* NiPd4O5 (Cccm): r²SCAN+U mass per unit volume 7.70 g/cm3, E_compound − E_competing phases 32 meV/atom, electronic DOS g(EF) 0.04 per eV per atom
* ScAl7N8 (Cm), Zr_Sc center: r²SCAN with HSE06 band edges (remark: further charges may be stable) unpaired-spin count for q = +1 0.00, unpaired-spin count for q = 0 1
* Ca5La (P-62m): r2SCAN worst-axis ρ0λ 76.8 ×10⁻¹⁶ Ω m²
* Cs4BaF6 (R-3c): r2SCAN average Bader charge of Cs 0.90 e, average Bader charge of Ba 1.65 e, average Bader charge of F -0.88 e
* Ra2ScCmO6 (Fm-3m): r2SCAN formation energy E_f calculated with spin–orbit coupling (SOC) -3.069 eV per atom, density of states at the Fermi level with spin-orbit coupling 0.28 per eV per atom
* Ni2RhB (Cmcm): r²SCAN + SOC magnetization due to electron spin 0.16 T
* Ag2Au3In2 (C2/m): r2SCAN Re(ε) at 633 nm -20, imaginary part of the dielectric function at 633 nm 14
* LaAgTiO4 (P4/nmm), at 6 GPa: PBEsol V/N 12.5 Å3/atom; vs expt.: LaAgTiO4 (P4/nmm) at ambient pressure: volume 13.31 Å³/atom (diffraction)
* I-42d CuBS2(110) on P42/mmc PtS(101): r²SCAN+rVV10 work of separation 0.48 J/m2, closest atomic contact across the interface 2.03 Å, interfacial dipole -0.34 eV
* CaScAu2Pb2 (P-3m1): HSE06 V/N 24.3 Å3/atom
* RhPt6Au (P4/mmm): PBEsol density of states N(E) averaged over approximately EF ± 0.4 eV 1.460 states/eV per atom
* AgAu7Ga3 (C2/m): r2SCAN Ag 4d PDOS at EF (states/eV/Ag atom) 0.052, Au 5d PDOS at EF (states/eV/Au atom) 0.089, Ga 4s PDOS at EF (states/eV/Ga atom) 0.12, Ga 4p PDOS at EF (states/eV/Ga atom) 0.38
* WMoP2Br2 (P3m1): mTASK (remark: doubtful: the gap is so narrow that the bands may be inverted) harmonic mean of the directional hole effective masses 1.853 m_0
* Sn(100) on Al-ended Ti2AlC(0001) (211 MAX structure): r²SCAN+rVV10 (remark: this method failed its lab check) work of separation 1.39 J/m2, min(W_sep, 2γ_metal) 1.19 J/m2, Young contact angle θY 0 deg
* Ge4Se3S (P-1), Ti_Ge center, site 2i at 0.24 0.62 0.62: r²SCAN+rVV10 with HSE06 band edges zero-phonon transition energy for electron capture by the q = +1 defect 0.82 eV, reorganisation energy λ for electron capture by a centre of charge +1 0.23 eV, mean phonon energy ħω for electron capture at q = +1 21 meV, lower bound on the Huang–Rhys factor S for electron capture in charge state +1 11.0, classical barrier height Eb for radiationless electron capture at defect charge +1 0.39 eV, peak photon energy emitted if electron capture by the +1 charge state is radiative 0.60 eV
* Ba2CuTaS6 (P-3m1): r2SCAN Bader volume averaged over Ba sites 26.0 Å³, Bader volume averaged over Cu sites 10.0 Å³, Bader volume averaged over Ta sites 11.5 Å³, Bader volume averaged over S sites 25.6 Å³